Benchmark for RuGa2 (Fddd)

Formation energy: measured: -123 kJ/mol, or -0.4249 eV/atom (formation enthalpy, powder, high-temperature direct synthesis calorimetry); -123 kJ/mol, or -0.425 eV per atom (formation enthalpy, by direct synthesis calorimetry) | calculated: PBEsol -0.439 eV/atom; PBE0 -0.6 eV/atom; r2SCAN+D4 -0.467 eV/atom; HSE06+D3 -0.646 eV/atom; optB86b-vdW -0.382 eV/atom; PET-MAD (a learned potential that was trained on r2SCAN), at its own relaxed structure and not DFT's -0.446 eV/atom; revPBE -0.374 eV/atom; r2SCAN -0.439 eV/atom; LAK -0.447 eV/atom; PBE -0.387 eV/atom; LDA -0.452 eV/atom; PBE+D3 -0.449 eV/atom; optB88-vdW -0.328 eV/atom; HSE06 -0.558 eV/atom
Heat capacity at 300 K: measured: 72.15 J/(mol K) (heat capacity, polycrystal, 300 K, laser flash) | calculated: PBEsol 71.1 J/(K mol RuGa2); PET-OMAD-S (machine-learned potential) 71.7 J/(K mol RuGa2); r2SCAN 71.16 J/(K mol RuGa2)
Band gap: measured: 0.85 eV (optical gap, 300 K, direct); 0.36 eV (polycrystal, 95% dense, Arrhenius fit of resistivity above 500 K) | calculated: HSE03 0.42 eV; GW (G0W0 from r2SCAN) 0.96 eV; PBE0 1.21 eV; G0W0 from r2SCAN 0.56 eV; PBE 0.11 eV; revPBE0 1.24 eV; r2SCAN+D4 0.27 eV; r2SCAN 0.27 eV; evGW0 0.66 eV; r2SCAN+D3 0.27 eV; HSE06 0.59 eV; LDA 0.16 eV; v2-sregTM 0.20 eV; rev-vdW-DF2 0.11 eV
Hole mobility at 300 K: measured: 129 cm²/(V s) (polycrystal, 95% dense, 1.1e+18 carriers per cm³, 300 K, Hall mobility, Hall effect) | calculated: PBEsol on HSE06 bands with spin–orbit coupling 692.5 cm²/(V s)
Lattice thermal conductivity at 300 K: measured: 7 W/(m K) (thermal conductivity, polycrystal, 95% dense, 295 K, laser flash) | calculated: Boltzmann equation in r2SCAN 7.5 W/(m K); Boltzmann equation in r2SCAN+rVV10 8.36 W/(m K); Boltzmann equation in the hybrid HSE06, by the Boltzmann equation in HSE06 7.87 W/(m K); PET-OMAD-S (machine-learned potential) 6.358 W/(m K); r2SCAN 7.6 W/(m K); PBEsol 7.98 W/(m K)
Debye temperature: measured: 450 K (orthorhombic TiSi2 type, ceramic, from elastic constants, ultrasonic pulse echo) | calculated: MACE-MPA-0 (machine-learned potential) 401.2 K; r2SCAN 446.2 K; PET-OMAD-S (machine-learned potential) 408.1 K; PBEsol 442.1 K